Crystal & Space group & System & experiment & Functional & Remark & Result \\
\hline
TiNi2Al & Fm-3m & - & - & EAM (force field) & - & lowest Γ-point phonon frequency excluding acoustic modes (imaginary reported as negative) 169.0 cm⁻¹ \\
rhombohedral InSbSeTe2 & R3m & 2D slab, number of layers: 2 & - & PBE+D3(BJ) & - & energy of cleavage 0.5 J m-2 \\
monoclinic Na5LiO3 & P2/c & - & - & DFT-PBE & - & D_calc 2.22 g/cm3; E_compound − E_competing phases 36 meV per atom; atomisation energy per atom 3.09 eV per atom \\
orthorhombic CaHfO3 & Pnma & - & linear thermal expansion coefficient 7 10⁻⁶/K (283 to 1573 K) & PBEsol, quasi-harmonic to first order & - & direction-averaged linear CTE at 300 K from PBEsol 8.3 ×10⁻⁶ K⁻¹; DFT-PBEsol average linear TEC in the range 300–1000 K 9.6 ×10⁻⁶ K⁻¹; average Grüneisen parameter at 300 K (PBEsol) 1.52 \\
tetragonal LaIr2Al2B & P4/mmm & - & - & r²SCAN+rVV10 & - & mean atomic volume 17 Å³ per atom \\
tetragonal C3Si5 & P-4m2 & - & - & PET-OMAD-S (machine-learned potential) & - & mean atomic volume 12 Å³ per atom \\
monoclinic Th4Ni3Rh & Pm & - & - & the learned potential PET-OMATPES, at its own relaxed structure and not DFT's & - & MLIP-relaxed volume 21.88 Å³ per atom; formation energy from a machine learning potential at its own optimized geometries -0.532 eV per atom; machine-learned force field energy above the hull of competing phases at MLFF-optimised geometries 21 meV per atom \\
rhombohedral graphite (C) & - & 2D slab, number of layers: 3 & - & rev-vdW-DF2 & - & energy of cleavage 0.4 J m-2 \\
tetragonal Cs2CuF6 & I4/mmm & - & - & DFT-PBE & - & magnetic moment 0.1 μ_B/atom \\
Ti2CuH3 & P4/nmm & - & - & DFT-r2SCAN & - & dω/dP of the highest-frequency Γ-point mode 8.34 cm⁻¹ per GPa; mode Grüneisen parameter of the highest-frequency zone-center phonon 0.90; Raman pressure coefficient ∂ω/∂p (highest-frequency Raman line) 8.34 cm⁻¹ per GPa; smallest zone-centre mode Grüneisen parameter γi (ω > 50 cm⁻¹) 0.90; bulk modulus B under hydrostatic conditions 150 GPa; frequency of the highest optical mode at q = 0 neglecting LO–TO splitting 1386 cm⁻¹ \\
fcc Ir & Fm-3m & at 4 GPa & - & WC & - & density of electronic states g(E) within roughly 0.2 eV on either side of the Fermi level 0.897 states/eV per atom; average band velocity magnitude at EF 8.010 10⁵ m/s \\
ZnHfF6 & R-3 & - & - & DFT-r2SCAN & - & D_calc 5.12 g/cm3; E_compound − E_competing phases 10 meV per atom; atomisation energy per atom 5.15 eV per atom \\
tetragonal AcRhIn5 & P4/mmm & - & - & DFT-r2SCAN & - & mean atomic volume 25 Å³ per atom \\
tetragonal BaO2 & I4/mmm & gap: HSE06, wavelength: 589, thickness: 500 & - & r²SCAN+rVV10 with independent particles and HSE06's gap & - & spread in the absorption edge across light polarizations 0.07 eV; optical absorption coefficient α at 589 nm 0.00 per μm; photovoltaic efficiency limit for an absorber thickness of 500 nm 0.0 %; ε∞ (IPA) 3.32; Abbe coefficient 51.0 \\
InP grown in a hydrogen ambient (10^−1 bar, 475 °C, anion share 0.33) with Zn at a doping level of 10^18.3 cm⁻³ and given a post-growth anneal at 475 °C & - & - & - & HSE (33% exact exchange) defect and phase energies in mass action & - & thermodynamic supersaturation 0.0163 eV \\
orthorhombic Ca2HfS4 & Cmmm & - & - & r²SCAN+rVV10 & - & heat of formation -2.2 eV per atom \\
rhombohedral Pb3WO6 & R-3 & - & - & DFT-r2SCAN & - & D_calc 9.01 g/cm3; E_compound − E_competing phases 69 meV per atom; atomisation energy per atom 5.03 eV per atom \\
H2N–Si–O–Si–F dimers at +0.5% strain & - & - & - & DFT-PBE & - & strain plus steric repulsion energy -0.24 eV per dimer; ionization energy (IE) 4.93 eV \\
hexagonal Y2Rh3Ge & P6_3/mmc & - & - & DFT-r2SCAN & - & mean atomic volume 18 Å³ per atom \\
hexagonal AgIn3 & P-6m2 & - & - & DFT-PBEsol & - & out-of-plane (c-axis) ρλ product 9.001 10⁻¹⁶ Ω m² \\
tetragonal Be2SiO4 & I-42d & - & - & DFT-r2SCAN & - & EST(h⁺) 0.85 eV; depth of the in-gap state of the self-trapped hole 2.22 eV \\
GaAs grown in a hydrogen ambient (10^−2 bar, 700 °C, anion share 0.2) with Zn at a doping level of 10^20.2 cm⁻³ and given a post-growth anneal at 500 °C & - & - & - & VASP (PBEsol) & - & log10 of the p-type carrier density in 1/cm³ 20.20; acceptor ionization energy 0.0212 eV; log₁₀ of the concentration of compensating charges in cm⁻³ 15.39; thermodynamic supersaturation 0.00871 eV \\
rhombohedral BaHf(BO3)2 & R-3 & - & BaHf(BO3)2 (R3c): volume 13.00 Å³/atom (295 K, diffraction) & r²SCAN, at 300 K with vibrations & - & vibrationally corrected r²SCAN volume at 300 K 13.13 Å³ per atom \\
TiMo3 & P2/m & - & - & SevenNet-l3i5 (machine-learned potential) & - & Voigt–Reuss–Hill shear modulus 38.41 GPa; Young's modulus (Voigt–Reuss–Hill average) 108.8 GPa; Hill-averaged Poisson ratio 0.416; polycrystalline longitudinal sound velocity 5.499 km s⁻¹; transverse sound velocity vt of the polycrystalline aggregate 2.086 km s⁻¹; ΘD (elastic) 280.9 K \\
TaTi2C3 & P-3m1 & on the lattice of ZrTi2C3 & - & WC & - & computed Eg 0.0 eV \\
rhombohedral CuNiO2 & R-3m & - & - & DFT-r2SCAN & - & mean atomic volume 10 Å³ per atom \\
cubic Cd4Te3S & P-43m & - & - & PET-OMAD-S (machine-learned potential) & - & mean atomic volume 32 Å³ per atom \\
hexagonal ZnTiO3 & - & - & - & r²SCANh & - & magnetic moment 0.0 μ_B/atom \\
Sr2TaN3 & Cmc21 & - & - & DFT-r2SCAN & - & magnetic moment 0.0 μ_B/atom \\
tetragonal Ti4CN2 & I4/mmm & - & - & DFT-PBEsol & doubtful & heat of formation -1.4 eV per atom \\
tetragonal CsHgClF2 & P4/mmm & - & - & r²SCAN+rVV10 & - & D_calc 6.03 g/cm3; atomisation energy per atom 2.85 eV per atom \\
orthorhombic KAu & Pnma & - & - & DFT-PBE & - & mean atomic volume 34 Å³ per atom \\